Computed values

Calculations on Mo6TaV3 [P-1, triclinic] with r²SCAN yield an energy above the convex hull of 58 meV atom⁻¹, a cohesive energy of 5.67 eV atom⁻¹, a total DOS at the Fermi energy of 0.60 per eV per atom, a bare electronic specific heat coefficient γ of 14.2 mJ/(mol K²), a density of 9.99 g/cm^3 and a formation energy per atom including spin-orbit coupling of -0.095 eV atom⁻¹.
Calculations on Nb2Fe21B6 [Fm-3m] with r²SCAN yield an energy above the convex hull of 54 meV atom⁻¹, a cohesive energy of 5.27 eV atom⁻¹, a total DOS at the Fermi energy of 0.68 per eV per atom, a bare electronic specific heat coefficient γ of 46.4 mJ/(mol K²) and a density of 7.67 g/cm^3.
Calculations on Co3Fe [C2/m, monoclinic] with r²SCAN yield an energy above the convex hull of 10 meV atom⁻¹, a cohesive energy of 4.81 eV atom⁻¹, a total DOS at the Fermi energy of 0.72 per eV per atom, a bare electronic specific heat coefficient γ of 6.80 mJ/(mol K²) and a density of 8.64 g/cm^3.
Experiment gives Au2S (cubic, Pn-3m) a density of 11 g/cm³ (298 K). With r²SCAN+rVV10, we obtain for Au2S [P4/nmm] an energy above the convex hull of 124 meV atom⁻¹, a cohesive energy of 3.50 eV atom⁻¹, a total DOS at the Fermi energy of 0.006 per eV per atom, a bare electronic specific heat coefficient γ of 0.039 mJ/(mol K²), a density of 10.49 g/cm^3 and a formation energy per atom including spin-orbit coupling of 0.086 eV atom⁻¹.
Calculations on FeIr4 [I4/m, tetragonal] with r²SCAN yield an energy above the convex hull of 19 meV atom⁻¹, a cohesive energy of 6.71 eV atom⁻¹, a total DOS at the Fermi energy of 0.74 per eV per atom, a bare electronic specific heat coefficient γ of 8.70 mJ/(mol K²), a density of 19.76 g/cm^3 and a formation energy per atom including spin-orbit coupling of -0.081 eV atom⁻¹.
With r²SCAN, we obtain for B2Ru5TiV2 [P4/mbm, tetragonal] an energy above the convex hull of 80 meV atom⁻¹, a cohesive energy of 6.25 eV atom⁻¹, a total DOS at the Fermi energy of 0.24 per eV per atom, a bare electronic specific heat coefficient γ of 5.6 mJ/(mol K²) and a density of 9.14 g/cm^3.
Calculations on C2Sc3Zn [P6_3/mmc, hexagonal] with r²SCAN yield an energy above the convex hull of 132 meV atom⁻¹, a cohesive energy of 5.27 eV atom⁻¹, a total DOS at the Fermi energy of 0.58 per eV per atom, a bare electronic specific heat coefficient γ of 8.22 mJ/(mol K²) and a density of 3.91 g/cm^3.
In experiments on GaPt3 (Pm-3m), the formation enthalpy is -165 kJ/mol (powder, direct synthesis calorimetry at 1373 K). With r²SCAN, we obtain for L12 GaPt3 [Pm-3m, cubic] an energy above the convex hull of 21 meV atom⁻¹, a cohesive energy of 5.43 eV atom⁻¹, a total DOS at the Fermi energy of 0.68 per eV per atom, a bare electronic specific heat coefficient γ of 6.44 mJ/(mol K²), a density of 18.23 g/cm^3 and a formation energy per atom including spin-orbit coupling of -0.434 eV atom⁻¹.
With r²SCAN, we obtain for Co5Ga4Mg [P4/mmm, tetragonal] an energy above the convex hull of 60 meV atom⁻¹, a cohesive energy of 3.78 eV atom⁻¹, a total DOS at the Fermi energy of 0.28 per eV per atom, a bare electronic specific heat coefficient γ of 6.5 mJ/(mol K²) and a density of 8.18 g/cm^3.
With r²SCAN, we obtain for La3Rh2Ge4 [C2/m] an energy above the convex hull of 32 meV atom⁻¹, a cohesive energy of 5.19 eV atom⁻¹, a total DOS at the Fermi energy of 0.60 per eV per atom, a bare electronic specific heat coefficient γ of 12.87 mJ/(mol K²) and a density of 7.36 g/cm^3.
With r²SCAN, we obtain for FeMnSnTa [F-43m, cubic] an energy above the convex hull of 111 meV atom⁻¹, a cohesive energy of 4.75 eV atom⁻¹, a total DOS at the Fermi energy of 0.37 per eV per atom, a bare electronic specific heat coefficient γ of 3.52 mJ/(mol K²), a density of 11.19 g/cm^3 and a formation energy per atom including spin-orbit coupling of 0.027 eV atom⁻¹.
Calculations on Ti2NbAu [P4/mmm] with r²SCAN yield an energy above the convex hull of 54 meV atom⁻¹, a cohesive energy of 5.08 eV atom⁻¹, a total DOS at the Fermi energy of 1.00 per eV per atom, a bare electronic specific heat coefficient γ of 9.44 mJ/(mol K²), a density of 9.42 g/cm^3 and a formation energy per atom including spin-orbit coupling of -0.299 eV atom⁻¹.
Calculations on tetragonal As2BaNi2 with r²SCAN yield an energy above the convex hull of 0.0 meV atom⁻¹, a cohesive energy of 4.16 eV atom⁻¹, a total DOS at the Fermi energy of 0.70 per eV per atom, a bare electronic specific heat coefficient γ of 8.25 mJ/(mol K²) and a density of 6.70 g/cm^3.
Calculations on Cu2InMg [Fm-3m, cubic] with r²SCAN yield an energy above the convex hull of 32 meV atom⁻¹, a cohesive energy of 3.07 eV atom⁻¹, a total DOS at the Fermi energy of 0.20 per eV per atom, a bare electronic specific heat coefficient γ of 1.88 mJ/(mol K²) and a density of 7.09 g/cm^3.
Calculations on LiMgPdSn [F-43m, cubic] with r²SCAN yield an energy above the convex hull of 0.0 meV atom⁻¹, a cohesive energy of 3.26 eV atom⁻¹, a total DOS at the Fermi energy of 0.26 per eV per atom, a bare electronic specific heat coefficient γ of 2.44 mJ/(mol K²), a density of 6.32 g/cm^3 and a formation energy per atom including spin-orbit coupling of -0.594 eV atom⁻¹.
With r²SCAN, we obtain for Au3Ba2CuSn4 [P-4m2, tetragonal] an energy above the convex hull of 23 meV atom⁻¹, a cohesive energy of 3.70 eV atom⁻¹, a total DOS at the Fermi energy of 0.40 per eV per atom, a bare electronic specific heat coefficient γ of 9.4 mJ/(mol K²), a density of 9.07 g/cm^3 and a formation energy per atom including spin-orbit coupling of -0.577 eV atom⁻¹.
Calculations on K2EuTa2O7 [I4/mmm] with r²SCAN yield an energy above the convex hull of 0.0 meV atom⁻¹, a cohesive energy of 6.30 eV atom⁻¹, a total DOS at the Fermi energy of 0.21 per eV per atom, a bare electronic specific heat coefficient γ of 5.9 mJ/(mol K²), a density of 6.80 g/cm^3 and a formation energy per atom including spin-orbit coupling of -2.995 eV atom⁻¹.
Calculations on CaGaPtSn [Cmc2_1, orthorhombic] with r²SCAN yield an energy above the convex hull of 0.0 meV atom⁻¹, a cohesive energy of 4.30 eV atom⁻¹, a total DOS at the Fermi energy of 0.27 per eV per atom, a bare electronic specific heat coefficient γ of 2.52 mJ/(mol K²), a density of 8.46 g/cm^3 and a formation energy per atom including spin-orbit coupling of -0.817 eV atom⁻¹.
Calculations on FeGeHLa [P4/nmm, tetragonal] with r²SCAN yield an energy above the convex hull of 59 meV atom⁻¹, a cohesive energy of 4.31 eV atom⁻¹, a total DOS at the Fermi energy of 0.08 per eV per atom, a bare electronic specific heat coefficient γ of 0.76 mJ/(mol K²) and a density of 6.52 g/cm^3.
Calculations on MgThZn4 [P6/mmm, hexagonal] with r²SCAN yield an energy above the convex hull of 0.0 meV atom⁻¹, a cohesive energy of 2.55 eV atom⁻¹, a total DOS at the Fermi energy of 0.40 per eV per atom, a bare electronic specific heat coefficient γ of 5.70 mJ/(mol K²), a density of 7.55 g/cm^3 and a formation energy per atom including spin-orbit coupling of -0.294 eV atom⁻¹.
With r²SCAN, we obtain for Cu3ZnZr8 [P4/mmm, tetragonal] an energy above the convex hull of 6 meV atom⁻¹, a cohesive energy of 5.03 eV atom⁻¹, a total DOS at the Fermi energy of 0.67 per eV per atom, a bare electronic specific heat coefficient γ of 19.0 mJ/(mol K²) and a density of 6.97 g/cm^3.
With r²SCAN, we obtain for CuGe4Hf4 [C2/m, monoclinic] an energy above the convex hull of 19 meV atom⁻¹, a cohesive energy of 5.61 eV atom⁻¹, a total DOS at the Fermi energy of 0.36 per eV per atom, a bare electronic specific heat coefficient γ of 7.65 mJ/(mol K²), a density of 11.34 g/cm^3 and a formation energy per atom including spin-orbit coupling of -0.626 eV atom⁻¹.
With r²SCAN, we obtain for NiPt2Ta [Pmmn, orthorhombic] an energy above the convex hull of 0.0 meV atom⁻¹, a cohesive energy of 6.69 eV atom⁻¹, a total DOS at the Fermi energy of 0.47 per eV per atom, a bare electronic specific heat coefficient γ of 4.48 mJ/(mol K²), a density of 18.06 g/cm^3 and a formation energy per atom including spin-orbit coupling of -0.694 eV atom⁻¹.
With r²SCAN+rVV10, we obtain for IrPtS4 [C2/m, monoclinic] an energy above the convex hull of 64 meV atom⁻¹, a cohesive energy of 4.76 eV atom⁻¹, a total DOS at the Fermi energy of 0.35 per eV per atom, a bare electronic specific heat coefficient γ of 4.92 mJ/(mol K²), a density of 8.19 g/cm^3 and a formation energy per atom including spin-orbit coupling of -0.427 eV atom⁻¹.